First-principles data

NaCdInF6 (space group P42nm); r2SCAN; hole mass (in the ab plane) 2.2 m_e; hole mass (along c) 40 m_e
Tl2IBr3 (space group Ibam); r²SCAN+rVV10; electron density of states mass 3.8 m_e; effective density of conduction states at 300 K 1.9e+20 per cm³; distance to the next conduction band 0.00 eV; hole mass 1.1 m_e; hole density of states mass 1.0 m_e; effective density of valence states at 300 K 2.6e+19 per cm³
Y8Ag2Zn (space group C2/m); r2SCAN (remark: metallic, and in good metals electrons carry most of the heat); bulk over shear modulus 2.08; longitudinal sound speed 3.97 km/s; transverse sound speed 2.15 km/s; mean sound speed 2.40 km/s; Debye temperature 236 K; minimum lattice thermal conductivity 0.50 W/(m K)
ScMgIr2 (space group Fm-3m); r2SCAN; mean Bader charge (Sc) 1.62 e; mean Bader charge (Mg) 1.62 e; mean Bader charge (Ir) -1.62 e
Rb2KVF6 (space group P-1); HSE06; sizes of the largest moments within atomic spheres (V) 1.55 μB
Ca2SiB2O7 (space group P-421m); a hybrid's calculation of manganese's light (HSE06 ΔSCF on r²SCAN+U's structure, scaled to measurement); energy of Mn²⁺'s emission 2.13 eV
Tl-1201 (TlBa2CuO5); r2SCAN; mean Bader basin volume (Tl) 18.5 Å³; mean Bader basin volume (Ba) 21.5 Å³; mean Bader basin volume (Cu) 9.4 Å³; mean Bader basin volume (O) 13.4 Å³
K4BeP2 (space group R-3m); GW (G0W0@r²SCAN); calculated band gap 2.5 eV
Ga4P2AsSb (space group P3m1), lattice parameters set to Al4P2AsSb values; PET-OMat-S (machine-learned potential); lowest optical phonon at the zone centre (negative if imaginary) 36.29 cm⁻¹
KAuSe2 (space group P4/mbm); optB88-vdW; energy of formation -0.6 eV/atom
K4SnSb2F14 (space group P-1); r2SCAN; bulk modulus 28 GPa
Ba3SeTe2 (space group Immm); DD-PBE0+SOC; calculated smallest direct gap 2.856 eV
TlRuOCl4 (space group C2/m); r²SCAN+rVV10; nearest neighbours (Ru–O) 1.84 Å; nearest neighbours (Ru–Cl) 2.35 Å; nearest neighbours (Tl–Cl) 3.05 Å
Cr3Te4 (space group I-43m); r2SCAN; largest atomic moment 3.44 μB; magnetisation 0.65 T; size of the spin polarisation at Fermi level 96 %; lead of parallel spins over the best other order 67 meV per magnetic atom; vs measured: Cr3Te4 (C2/m): saturation moment per atom 0.857 μB (approximate, printed per Cr atom); Cr3Te4 (monoclinic, C2/m): ordered moment 2.68 μB (single crystal, for Cr, 3 K, field-dependent magnetization M(H))
Sr2InSn (space group P4/mmm); r2SCAN; resistivity times mean free path along worst axis 19.9 ×10⁻¹⁶ Ω m²
La3CoPd (space group P21/c); r2SCAN; resistivity times mean free path along worst axis 40.4 ×10⁻¹⁶ Ω m²